{"formula": "YZn10Ga2", "sg": "Fmmm, no. 69", "xc": "DFT-r2SCAN", "bandwidth of hyperbolic dispersion [eV]": 0.00, "⟨ε_2^inter⟩ (800–2500 nm)": 55}
{"formula": "langasite-type Sr3Ga3TaSi2O14", "xc": "DFT-r2SCAN", "average frequency weighted by the Sr partial VDOS [cm⁻¹]": 132, "average frequency weighted by the Ga partial VDOS [cm⁻¹]": 251, "average frequency weighted by the Ta partial VDOS [cm⁻¹]": 173, "average frequency weighted by the Si partial VDOS [cm⁻¹]": 588, "average frequency weighted by the O partial VDOS [cm⁻¹]": 472}
{"formula": "PdGa2Sn", "sg": "P2_1/m, no. 11", "xc": "DFT-r2SCAN", "absolute value of eQV_zz/h at the gallium nucleus [MHz]": 19.7, "frequency of the uppermost Ga NQR line [MHz]": 10.7, "tin electric field gradient (V_zz) [×10²¹ V/m²]": -10.1, "EFG asymmetry parameter η at the Sn site": 0.48}
{"formula": "In2Ga5Sb7", "sg": "R3m, no. 160", "xc": "MACE-MPA-0 (machine-learned potential)", "frequency of the lowest Γ-point optical mode (negative values denote imaginary frequencies) [cm⁻¹]": 22.45}
{"formula": "O", "sg": "P4_2/mnm, no. 136", "case": "at 3 GPa", "xc": "PBEsol+D3", "largest on-site spin moment [μ_B]": 0.624}
{"formula": "Ba2IrO4", "sg": "I4/mmm, no. 139", "experiment": "ordered moment 0.34 μB (for Ir, muon spin rotation)", "xc": "DFT-HSE06", "highest Ir on-site moment magnitude within atom-centered spheres [μ_B]": 0.48, "highest O on-site moment magnitude within atom-centered spheres [μ_B]": 0.15}
{"formula": "ZnAl2Te4", "sg": "I-4, no. 82", "xc": "DFT-r2SCAN", "shear elastic modulus [GPa]": 22, "Young's modulus E [GPa]": 54}
{"formula": "Y2Zr4Al3C3", "sg": "C2/c, no. 15", "xc": "DFT-r2SCAN", "carbon 2p band centre (filled states only, Fermi level at zero) [eV]": -2.74}
{"formula": "Ti2Nb7S14", "sg": "Cmcm, no. 63", "xc": "DFT-r2SCAN", "compression modulus [GPa]": 87}
{"formula": "TlSmSe2", "sg": "R-3m", "case": "at 300 K", "xc": "r2SCAN+rVV10", "κ_L along a [W/(m K)]": 1.7, "κ_L along b [W/(m K)]": 1.7, "lattice thermal conductivity along [001] [W/(m K)]": 1.3}
{"formula": "SrMo0.25Ru0.75O3", "sg": "Pm-3m, no. 221", "case": "random substitutional alloy", "xc": "r2SCAN+U", "mixing enthalpy ΔH_mix [meV per atom]": -22.6, "regular solution parameter Ω [eV per shared site]": -0.603, "net spin magnetization [μ_B/atom]": 0.30, "crystal density [g/cc]": 6.37, "relative volume deviation from Vegard's law [%]": -1.1}
{"formula": "LaYCo2Si2", "sg": "P4mm, no. 99", "xc": "DFT-r2SCAN", "ΔH_f [eV/atom]": -0.7}
{"formula": "K2MgCl4", "sg": "I4/mmm, no. 139", "case": "free carriers (electrons)", "xc": "HSE06 + spin-orbit coupling", "thermoelectric power at 300 K and a carrier density of 1e+18 cm⁻³ [μV K⁻¹]": -379, "thermoelectric power at 300 K and a carrier density of 1e+19 cm⁻³ [μV K⁻¹]": -190, "thermoelectric power at 300 K and a carrier density of 1e+20 cm⁻³ [μV K⁻¹]": -57}
{"formula": "Sr4PdIn3", "sg": "Pmm2, no. 25", "xc": "DFT-r2SCAN", "plasma frequency ω_p [eV]": 3.04, "rms Fermi velocity ⟨v_F²⟩^(1/2) [×10⁵ m/s]": 4.71, "interconnect figure of merit ρλ [×10⁻¹⁶ Ω m²]": 26.8, "plasma frequency along the direction where it is lowest [eV]": 1.46, "maximum Drude plasma frequency [eV]": 4.18, "best-axis ρλ [×10⁻¹⁶ Ω m²]": 15.3}
{"formula": "Ta2MnB2", "sg": "P4/mbm", "xc": "DFT-r2SCAN", "computed band-gap energy [eV]": 0.0}
{"formula": "CsLiPaTe4", "sg": "P2_1/m, no. 11", "xc": "r2SCAN+rVV10", "tellurium 5s band centre (filled states only, Fermi level at zero) [eV]": -11.05, "Te 5p electron count per atom (filled states)": 4.4, "tellurium 5p band centre (filled states only, Fermi level at zero) [eV]": -2.57}
{"formula": "ScSnSbTe4", "sg": "R3m, no. 160", "case": "-2% uniaxial strain along [0001]", "xc": "r2SCAN+rVV10", "frequency of the lowest Γ-point optical mode (negative values denote imaginary frequencies) [cm⁻¹]": 34.91}
{"formula": "Fe5Rh4Pd", "sg": "P4/mmm, no. 123", "xc": "DFT-r2SCAN", "plasma frequency ω_p [eV]": 5.10, "rms Fermi velocity ⟨v_F²⟩^(1/2) [×10⁵ m/s]": 3.89, "interconnect figure of merit ρλ [×10⁻¹⁶ Ω m²]": 11.7, "plasma frequency along the direction where it is lowest [eV]": 4.86, "maximum Drude plasma frequency [eV]": 5.21, "best-axis ρλ [×10⁻¹⁶ Ω m²]": 10.2}
{"formula": "ordered In0.125Ga0.875Sb", "sg": "F-43m, no. 216", "case": "hole carriers", "xc": "r2SCAN + spin-orbit coupling", "remark": "The undoped crystal's own electrons and holes change the coefficient by 10 μV/K or more up to 10¹⁸ per cm³ at 300 K, up to 10¹⁹ at 600 K and up to 10¹⁹ at 900 K, and the second set's often at heavier doping and lower temperature too. Those values, of which some even have their sign reversed, hang on the gap, and on giving electrons and holes the same relaxation time. r2SCAN usually makes a gap too narrow. HSE06 gives these bands a gap of 0.42 eV", "thermoelectric power at 300 K and a carrier density of 1e+18 cm⁻³ [μV K⁻¹]": 178, "thermoelectric power at 300 K and a carrier density of 1e+19 cm⁻³ [μV K⁻¹]": 196, "thermoelectric power at 300 K and a carrier density of 1e+20 cm⁻³ [μV K⁻¹]": 67}
{"formula": "In5PAs4", "sg": "R3m", "experiment": "InAs0.8P0.2 (alloy, F-43m): thermal conductivity 0.15 W/(cm K) (polycrystal, 300 K, melt-grown)", "xc": "DFT-r2SCAN", "frequency of the lowest Γ-point optical mode (negative values denote imaginary frequencies) [cm⁻¹]": 33.04, "κ_l,avg (300 K) [W/(m K)]": 22.87, "κ_L (⊥ c, 300 K) [W/(m K)]": 24.10, "isotopically pure lattice thermal conductivity κ_pure at 300 K, averaged over x, y and z [W/(m K)]": 22.91}
{"formula": "Cu2InSn", "sg": "Amm2, no. 38", "xc": "DFT-r2SCAN", "reflectivity at 450 nm [%]": 74, "reflectivity at 550 nm [%]": 77, "reflectivity at 633 nm [%]": 75, "reflectivity at 650 nm [%]": 75}
{"formula": "BaPtS3", "sg": "P6_3/mmc, no. 194", "xc": "DFT-HSE06", "computed lowest direct bandgap [eV]": 1.89, "computed SOC-corrected band gap [eV]": 1.60, "computed direct band gap with SOC [eV]": 1.78}
{"formula": "IrBiS", "sg": "P2_13, no. 198", "case": "-3.6% uniaxial strain along [001]", "xc": "r2SCAN+D3(BJ)+SOC", "V/N [Å³ per atom]": 19}
{"formula": "MgAs2O6", "sg": "P-31m, no. 162", "xc": "DFT-HSE06", "computed band-gap energy [eV]": 5.2}